crystal  symmetry  functional  volume [Å³/atom]  measured
Fe-Pd compound Fe₃Pd₅  P4/mmm, no. 123  r2SCAN  14.0  -
AlTa₃N₆ (aluminum tantalum nitride)  P4̄m2, no. 115  r2SCAN  11.4  -
CoAgCu2  R3m  PBEsol  12.6  -
BaYb2NiO5  Immm  r2SCAN  13.1  volume = 13.11 Å³/atom (diffraction)